{"formula": "spinel MgCr2O4", "observed": "bulk modulus 189.6 GPa (with its pressure derivative fixed at 4, by X-ray diffraction, on a single crystal)", "xc": "PBEsol", "K_0 [GPa]": 183}
{"formula": "Sc3Se4", "sg": "Cmmm", "xc": "r2SCAN", "ħω_ph at 50% of cumulative ρ(77 K) [meV]": 20}
{"formula": "monoclinic C15H14N4O", "sg": "P2_1, No. 4", "xc": "r2SCAN+rVV10", "enthalpy of formation [eV atom⁻¹]": 0.00}
{"formula": "triclinic CuC6O4N8H4", "sg": "P-1, No. 2", "xc": "r2SCAN+rVV10", "upper limit of the phonon spectrum [1/cm]": 3235, "highest LO phonon frequency at Γ [1/cm]": 3234, "first moment of the normalized phonon density of states [1/cm]": 858, "Debye temperature from the mean phonon frequency [K]": 1646, "widest phononic band gap [1/cm]": 897, "ZPE [meV atom⁻¹]": 159.6}
{"formula": "monoclinic Ni3In4", "sg": "C2/m, No. 12", "case": "(001)-oriented surface, thickness t = 14.7 Å", "xc": "HSE06", "near-Fermi-level density of states (DOS, window half-width ≈ 0.2 eV) [states/eV per atom]": 0.401}
{"formula": "tetragonal Nb2Co2AlBi", "sg": "I-42d, No. 122", "xc": "r2SCAN", "number of 4d electrons per niobium atom in filled states": 4.3, "Nb 4d-band center vs. VBM (occupied states) [eV]": -1.97, "number of 3d electrons per cobalt atom in filled states": 7.9, "Co 3d-band center vs. VBM (occupied states) [eV]": -1.56, "number of 3p electrons per aluminum atom in filled states": 2.4, "Al 3p-band center vs. VBM (occupied states) [eV]": -2.00}
{"formula": "hexagonal GdGa2", "sg": "P6/mmm, No. 191", "xc": "r2SCAN", "unscreened Drude plasma energy [eV]": 4.08, "energy of the lowest-lying plasmon [eV]": 14.04, "negative of the ratio of the real to the imaginary part of the permittivity at 633 nm": 0.00, "solar absorptance of an opaque sample [%]": 50, "visible light transmittance of a 10 nm film [%]": 33, "mean ε2 over 800–2500 nm (interband only, no Drude term)": 16}
{"formula": "rhombohedral Y2VCu3", "sg": "R-3m, No. 166", "xc": "PBEsol", "near-Fermi-level density of states (DOS, window half-width ≈ 0.2 eV) [states/eV per atom]": 1.009, "spin polarization around the Fermi energy [%]": 1.72, "Hill shear modulus [GPa]": 29.22, "Young's modulus (Voigt–Reuss–Hill average) [GPa]": 78.92, "elastic tensor component C11 [GPa]": 116.4, "elastic tensor component C12 [GPa]": 68.02}
{"formula": "tetragonal UNCl", "sg": "P4/nmm, No. 129", "case": "+1% uniaxial strain parallel to [001]", "xc": "r2SCAN", "remark": "doubtful", "calculated band gap [eV]": 0.00}
{"formula": "monoclinic Ra2AlAmO5", "sg": "P2_1, No. 4", "xc": "r2SCAN", "electron band mass [m0]": 15.00}
{"formula": "Ba2Pt6ZnGe", "sg": "C2/m", "xc": "r2SCAN", "rigidity modulus [GPa]": 35.1, "Young's modulus of elasticity [GPa]": 94.1, "Poisson ratio": 0.34, "density ρ [g/cc]": 12, "inverse volume compressibility [GPa]": 97.3, "universal elastic anisotropy index": 0.37}
{"formula": "β-Sn", "case": "neutral vacancy, under tin-rich conditions", "xc": "r2SCAN", "formation energy before geometry optimization [eV]": 0.81}
{"formula": "Fd-3m LaPt2 (110)/R-3m KHoS2 (10-14) stack", "xc": "r2SCAN+rVV10", "shortest interatomic distance across the interface [angstrom]": 2.38, "interfacial dipole shift [eV]": 0.603}
{"formula": "Mg2H2O3", "sg": "P-3m1", "xc": "HSE06+BSE", "binding energy of the first direct exciton [eV]": 0.615, "optical gap (lowest bright exciton) [eV]": 5.213, "n(589 nm) with excitonic effects": 1.709}
{"formula": "K2Zn2BiAs", "sg": "P-6m2", "xc": "r2SCAN+rVV10", "solar absorptance of an opaque sample [%]": 69, "visible light transmittance of a 10 nm film [%]": 43, "spectral width of the hyperbolic regime [eV]": 0.00, "mean ε2 over 800–2500 nm (interband only, no Drude term)": 3.7}
{"formula": "monoclinic Ba2Sn3Ge2", "sg": "C2/m, No. 12", "xc": "r2SCAN", "unscreened Drude plasma energy [eV]": 2.98, "unscreened plasma energy (minimum over polarisation directions) [eV]": 1.55, "energy of the lowest-lying plasmon [eV]": 11.35, "solar absorptance of an opaque sample [%]": 49, "visible light transmittance of a 10 nm film [%]": 25, "spectral width of the hyperbolic regime [eV]": 0.00}